Calculated properties

Q: What does DFT-r2SCAN give for CuZnP$_{2}$O$_{7}$ (P$\bar{1}$, #2)?
A: The heat capacity at 50 K and constant volume is 28 J/(mol K), the heat capacity at 100 K and constant volume is 75 J/(mol K), the heat capacity at 200 K and constant volume is 141 J/(mol K), the heat capacity at 298 K and constant volume is 180 J/(mol K), the heat capacity at 600 K and constant volume is 238 J/(mol K) and the heat capacity at 1000 K and constant volume is 258 J/(mol K).

Experimentally, B2O3 (phase not stated) has a standard entropy of 53.97 J/(mol K) (298 K, crystalline).
Q: What does DFT-r2SCAN give for beta-B$_{2}$O$_{3}$?
A: The vibrational entropy S$_{vib}$ at T = 50 K is 0.5 J/(mol K), the vibrational entropy S$_{vib}$ at T = 100 K is 3.0 J/(mol K), the vibrational entropy S$_{vib}$ at T = 200 K is 16.5 J/(mol K), the vibrational entropy S$_{vib}$ at T = 298 K is 33.5 J/(mol K), the vibrational entropy S$_{vib}$ at T = 600 K is 87.5 J/(mol K) and the vibrational entropy S$_{vib}$ at T = 1000 K is 141.0 J/(mol K).

Q: What does DFT-r2SCAN give for Nb$_{12}$Pd$_{3}$In (Pmmm, #47)?
A: The distance to the convex hull is 50 meV/atom, the cohesive energy is 5.87 eV/atom, the Fermi-level density of states is 1.24 per eV per atom, the bare electronic specific heat coefficient γ is 46.9 mJ/(mol K²) and the theoretical density is 9.11 g/cm^3.

Task: estimate the DFT-r2SCAN result for ErFe4Ge2 (#136).
Answer: distance to the convex hull 63 meV/atom, Fermi-level density of states 0.49 per eV per atom, bare electronic specific heat coefficient γ 8.12 mJ/(mol K²), theoretical density 8.49 g/cm^3 and non-4f contribution to the total magnetic moment 9.83 μB per formula unit

Q: What does r2SCAN, harmonic give for Hf$_{2}$Ta$_{2}$C$_{3}$ (R$\bar{3}$m, #166)?
A: The r2SCAN ratio of the top to the bottom of the first phonon gap (1 if gapless) is 2.15, the r2SCAN ZPE is 64.4 meV/atom and the entropy of lattice vibrations at 298 K at the r2SCAN level is 150.5 J/(mol K).

Task: estimate the DFT-r2SCAN result for CoRh$_{2}$IrAl$_{4}$ (R$\bar{3}$m, #166).
Answer: distance to the convex hull 22 meV/atom, cohesive energy 5.61 eV/atom, Fermi-level density of states 0.28 per eV per atom, bare electronic specific heat coefficient γ 5.28 mJ/(mol K²), theoretical density 9.06 g/cm^3 and SOC-corrected formation energy -0.960 eV/atom

In the lab, VPt2 (Immm) shows a formation enthalpy of -111.6 kJ/mol (direct synthesis calorimetry at 1473 K).
Task: estimate the DFT-r2SCAN result for VPt2 (Cmcm).
Answer: distance to the convex hull 45 meV/atom, cohesive energy 5.91 eV/atom, Fermi-level density of states 0.63 per eV per atom, bare electronic specific heat coefficient γ 4.44 mJ/(mol K²), theoretical density 16.75 g/cm^3 and SOC-corrected formation energy -0.556 eV/atom

Q: What does DFT-r2SCAN give for Au5Zn4Sn (P4/mmm)?
A: The distance to the convex hull is 67 meV/atom, the cohesive energy is 2.77 eV/atom, the Fermi-level density of states is 0.26 per eV per atom, the bare electronic specific heat coefficient γ is 6.0 mJ/(mol K²), the theoretical density is 13.45 g/cm^3 and the SOC-corrected formation energy is -0.146 eV/atom.

As measured, InAsO4 (phase not stated) has a heat capacity of 119.32 J/(mol K) (298 K).
Q: What does PET-OMAD-S (machine-learned potential) give for InAsO$_{4}$ (Cmcm, #63)?
A: The lowest Γ-point phonon frequency excluding acoustic modes (imaginary reported as negative) is 82.04 cm-1, the directionally averaged linear coefficient of thermal expansion (CTE) at room temperature is 4.641 ×10⁻⁶ K⁻¹, the Grüneisen γ(300 K) is 0.422, the isobaric heat capacity at room temperature is 111.90 J/(mol K) and the entropy at 298.15 K is 121.26 J/(mol K).

Q: What does DFT-r2SCAN give for RhNa3Cl6 (P-31c)?
A: The heat capacity at 50 K and constant volume is 71 J/(mol K), the heat capacity at 100 K and constant volume is 154 J/(mol K), the heat capacity at 200 K and constant volume is 216 J/(mol K), the heat capacity at 298 K and constant volume is 233 J/(mol K), the heat capacity at 600 K and constant volume is 245 J/(mol K) and the heat capacity at 1000 K and constant volume is 248 J/(mol K).

Q: What does DFT-r2SCAN give for CsPdF$_{3}$ (Pm$\bar{3}$m, #221)?
A: The heat capacity at 50 K and constant volume is 33.5 J/(mol K), the heat capacity at 100 K and constant volume is 72.5 J/(mol K), the heat capacity at 200 K and constant volume is 104.5 J/(mol K), the heat capacity at 298 K and constant volume is 114.5 J/(mol K), the heat capacity at 600 K and constant volume is 122.0 J/(mol K) and the heat capacity at 1000 K and constant volume is 123.5 J/(mol K).

Task: estimate the DFT-r2SCAN result for Sc$_{14}$ZrTi (Amm2, #38).
Answer: distance to the convex hull 25 meV/atom, cohesive energy 4.15 eV/atom, Fermi-level density of states 0.88 per eV per atom, bare electronic specific heat coefficient γ 33.3 mJ/(mol K²) and theoretical density 3.28 g/cm^3

Task: estimate the DFT-r2SCAN result for YMgPtAu (F$\bar{4}$3m, #216).
Answer: distance to the convex hull 56 meV/atom, cohesive energy 4.66 eV/atom, Fermi-level density of states 0.52 per eV per atom, bare electronic specific heat coefficient γ 4.88 mJ/(mol K²), theoretical density 10.7 g/cm^3 and SOC-corrected formation energy -0.913 eV/atom

Q: What does DFT-r2SCAN give for La$_{3}$CuZn$_{2}$ (Cmmm, #65)?
A: The distance to the convex hull is 19 meV/atom, the cohesive energy is 3.36 eV/atom, the Fermi-level density of states is 0.89 per eV per atom, the bare electronic specific heat coefficient γ is 12.54 mJ/(mol K²) and the theoretical density is 6.60 g/cm^3.

Q: What does DFT-r2SCAN give for Mo$_{2}$IrPt (Pmmm, #47)?
A: The distance to the convex hull is 29 meV/atom, the cohesive energy is 6.33 eV/atom, the Fermi-level density of states is 0.67 per eV per atom, the bare electronic specific heat coefficient γ is 6.36 mJ/(mol K²), the theoretical density is 16.07 g/cm^3 and the SOC-corrected formation energy is -0.312 eV/atom.

Task: estimate the DFT-r2SCAN result for CaCuF$_{4}$ (I4/mcm, #140).
Answer: vibrational entropy S$_{vib}$ at T = 50 K 9.0 J/(mol K), vibrational entropy S$_{vib}$ at T = 100 K 36.0 J/(mol K), vibrational entropy S$_{vib}$ at T = 200 K 95.4 J/(mol K), vibrational entropy S$_{vib}$ at T = 298 K 142.8 J/(mol K), vibrational entropy S$_{vib}$ at T = 600 K 238.8 J/(mol K) and vibrational entropy S$_{vib}$ at T = 1000 K 313.2 J/(mol K)

Task: estimate the DFT-r2SCAN result for AgIrS2 (P21/m).
Answer: heat capacity at 50 K and constant volume 26.0 J/(mol K), heat capacity at 100 K and constant volume 48.4 J/(mol K), heat capacity at 200 K and constant volume 77.2 J/(mol K), heat capacity at 298 K and constant volume 88.0 J/(mol K), heat capacity at 600 K and constant volume 96.4 J/(mol K) and heat capacity at 1000 K and constant volume 98.4 J/(mol K)

Q: What does PBEsol+DMFT give for NbPd$_{3}$ (P6$_{3}$/mmc, #194)?
A: The electronic specific heat coefficient is 6.240 mJ/(mol K²).

Task: estimate the r2SCAN+rVV10 result for CdZn$_{3}$Te$_{4}$ (P$\bar{4}$3m, #215).
Answer: vibrational entropy S$_{vib}$ at T = 50 K 60.8 J/(mol K), vibrational entropy S$_{vib}$ at T = 100 K 145.6 J/(mol K), vibrational entropy S$_{vib}$ at T = 200 K 264.0 J/(mol K), vibrational entropy S$_{vib}$ at T = 298 K 340.0 J/(mol K), vibrational entropy S$_{vib}$ at T = 600 K 476.8 J/(mol K) and vibrational entropy S$_{vib}$ at T = 1000 K 578.4 J/(mol K)

Task: estimate the PBEsol+DMFT result for the (110) face of HfTiMnRh (P4mm, #99) (4.4 Å film).
Answer: electronic specific heat coefficient 57.84 mJ/(mol K²)

Q: What does DFT-r2SCAN give for HfBe5 (P6/mmm)?
A: The vibrational entropy S$_{vib}$ at T = 50 K is 4.8 J/(mol K), the vibrational entropy S$_{vib}$ at T = 100 K is 17.4 J/(mol K), the vibrational entropy S$_{vib}$ at T = 200 K is 48.6 J/(mol K), the vibrational entropy S$_{vib}$ at T = 298 K is 82.8 J/(mol K), the vibrational entropy S$_{vib}$ at T = 600 K is 166.2 J/(mol K) and the vibrational entropy S$_{vib}$ at T = 1000 K is 237.6 J/(mol K).

Task: estimate the r2SCAN+U result for AgMnF6 (#2).
Answer: heat capacity at 50 K and constant volume 36.0 J/(mol K), heat capacity at 100 K and constant volume 79.2 J/(mol K), heat capacity at 200 K and constant volume 136.0 J/(mol K), heat capacity at 298 K and constant volume 163.2 J/(mol K), heat capacity at 600 K and constant volume 188.8 J/(mol K) and heat capacity at 1000 K and constant volume 195.2 J/(mol K)

Task: estimate the DFT-r2SCAN result for RuIrTe$_{4}$ (P2/m, #10).
Answer: distance to the convex hull 58 meV/atom, cohesive energy 4.06 eV/atom, Fermi-level density of states 0.63 per eV per atom, bare electronic specific heat coefficient γ 8.94 mJ/(mol K²), theoretical density 9.36 g/cm^3 and SOC-corrected formation energy -0.297 eV/atom

Q: What does DFT-r2SCAN give for Er2Nb3Ge4 (Pnma)?
A: The distance to the convex hull is 0.0 meV/atom, the Fermi-level density of states is 0.33 per eV per atom, the bare electronic specific heat coefficient γ is 6.93 mJ/(mol K²) and the theoretical density is 8.98 g/cm^3.